Calculated properties

pseudobrookite ferric titanate was studied in GW (G0W0 from r2SCAN), where its calculated least direct gap equals 2.87 eV, its calculated band gap with spin-orbit coupling equals 2.84 eV, its quasiparticle weight at valence top equals 0.70 and its quasiparticle weight at conduction bottom equals 0.63. Experimentally, it has a band gap of 2.3 eV (pseudobrookite, single crystal, approximate value). Experimentally, Fe2TiO5 (alloy, Cmcm) has a smallest direct gap of 2.16 eV (diffuse reflectance). Ba2SrCu3F14 [C2/c] was studied in r²SCAN, where its calculated least direct gap equals 0.49 eV.